{"compound": "Sc2NiAl4Si2", "space_group": "I4/mmm", "method": "DFT (r2SCAN)", "energy above the ground-state hull [meV per atom]": 7, "atomisation energy per atom [eV per atom]": 4.64, "DOS(E_F) [per eV per atom]": 0.32, "band value of the electronic specific heat coefficient [mJ/(mol K²)]": 6.84, "volumetric mass density [g/cm³]": 3.51}
{"compound": "amorphous Ga23Ge10Se54S13", "method": "r2SCAN+rVV10", "remark": "a learned potential made the glass", "phonon entropy S_ph (T = 300 K) [k_B per atom]": 4.47, "zero-point vibrational energy (ZPVE) [meV per atom]": 30.9}
{"compound": "La6YS8", "space_group": "Fm-3m", "method": "r2SCAN+rVV10", "energy above the ground-state hull [meV per atom]": 34, "atomisation energy per atom [eV per atom]": 6.08, "DOS(E_F) [per eV per atom]": 0.40, "band value of the electronic specific heat coefficient [mJ/(mol K²)]": 14.2, "volumetric mass density [g/cm³]": 4.93}
{"compound": "L12 Ni3Sn", "space_group": "Pm-3m", "system": "+1% biaxial strain in the (001) plane, other dimensions held", "method": "PBEsol+DMFT", "γ_el [mJ/(mol K²)]": 9.388, "measured": "Ni3Sn (P63/mmc): Sommerfeld coefficient 9 mJ/(mol K²) (from the heat capacity, on a polycrystal)"}
{"compound": "CoPdNi3 (11-20)", "space_group": "R3m", "system": "3.8 Å film", "method": "PBEsol+DMFT", "γ_el [mJ/(mol K²)]": 195.00}
{"compound": "Co2N (dicobalt nitride)", "space_group": "P42/mnm", "method": "PBEsol+DMFT", "γ_el [mJ/(mol K²)]": 15.189}
{"compound": "AgCuZnSiTe4", "space_group": "I-4", "method": "r2SCAN+rVV10", "phonon entropy at 50 K [J/(mol K)]": 59.2, "phonon entropy at 100 K [J/(mol K)]": 138.4, "phonon entropy at 200 K [J/(mol K)]": 252.0, "phonon entropy at 298 K [J/(mol K)]": 326.4, "phonon entropy at 600 K [J/(mol K)]": 461.6, "phonon entropy at 1000 K [J/(mol K)]": 563.2}
{"compound": "CaLaRh4Sn2", "space_group": "P-6m2", "method": "DFT (r2SCAN)", "energy above the ground-state hull [meV per atom]": 71, "atomisation energy per atom [eV per atom]": 4.93, "DOS(E_F) [per eV per atom]": 0.57, "band value of the electronic specific heat coefficient [mJ/(mol K²)]": 10.80, "volumetric mass density [g/cm³]": 8.37, "formation energy with SOC [eV per atom]": -0.643}
{"compound": "BaAu4Bi4", "space_group": "P42/nmc", "method": "r2SCAN+rVV10", "energy above the ground-state hull [meV per atom]": 61, "atomisation energy per atom [eV per atom]": 3.33, "DOS(E_F) [per eV per atom]": 0.46, "band value of the electronic specific heat coefficient [mJ/(mol K²)]": 9.81, "volumetric mass density [g/cm³]": 11.67, "formation energy with SOC [eV per atom]": -0.215}
{"compound": "amorphous B18Fe68Zr14", "method": "DFT (r2SCAN)", "remark": "a learned potential made the glass", "phonon entropy S_ph (T = 300 K) [k_B per atom]": 3.19, "zero-point vibrational energy (ZPVE) [meV per atom]": 45.8}
{"compound": "Ba2CuNi3P8", "space_group": "P-4m2", "method": "PBEsol+DMFT", "γ_el [mJ/(mol K²)]": 15.69}
{"compound": "ordered Ge0.25Si0.75O2", "space_group": "Cmmm", "method": "DFT (r2SCAN)", "frequency of the lowest Γ-point optical mode (negative values denote imaginary frequencies) [cm^-1]": 216.2, "average linear thermal expansion coefficient at room temperature [×10⁻⁶ K⁻¹]": 4.170, "Grüneisen parameter at room temperature": 1.235, "heat capacity C_p at room temperature [J/(mol K)]": 43.62, "entropy at 298.15 K [J/(mol K)]": 26.916}